Computed values

L12 Ni3Ge (space group Pm-3m) (-3% biaxial strain in the (111) plane) was studied in MS-PBEl, where its volume equals 10.6 Å³ per atom. Within PET-OMat-S (machine-learned potential), In2Al5As4Sb3 (space group R3m) (+1.5% uniaxial strain along [0001]) is found to have a volume of 28.1 Å³ per atom. HfZrPtS6 (space group P3m1) (+1.5% biaxial strain in the (0001) plane) was studied in LDA, where its volume equals 19.8 Å³ per atom. Within r2SCAN, CaMnIrP<sub>2</sub> (space group I-4m2, #119) is found to have a volume of 15.9 Å³ per atom. Within r2SCAN, Nb<sub>5</sub>Ag (space group P4/mmm, #123) is found to have a volume of 18.0 Å³ per atom. Within r2SCAN, Ba<sub>2</sub>GeS<sub>2</sub>Se<sub>2</sub> (space group P2<sub>1</sub>/m, #11) is found to have a volume of 29.7 Å³ per atom. AgBiSe<sub>2</sub> (space group P-3m1, #164) was studied in r2SCAN+rVV10, where its volume equals 24.8 Å³ per atom. Measurements on AgBiSe2 (R-3m) find a volume of 24.77 Å³/atom (diffraction). Zr2PdAl3 (space group R-3m) (-1.5% uniaxial strain along [1-100]) was studied in HSE06, where its volume equals 17.1 Å³ per atom. Within PBEsol, MgRhZn (space group Amm2) is found to have a volume of 14.4 Å³ per atom. Within HSE12s, MgYIr<sub>2</sub>In<sub>2</sub> (space group P-3m1, #164) is found to have a volume of 19.7 Å³ per atom. Within r2SCAN, ZrPd<sub>8</sub>In<sub>2</sub> (space group C2/m, #12) is found to have a volume of 16.2 Å³ per atom. Sc<sub>2</sub>Ru<sub>3</sub>Co (space group R-3m, #166) (+1% uniaxial strain along [0001]) was studied in r2SCAN, where its volume equals 15.6 Å³ per atom.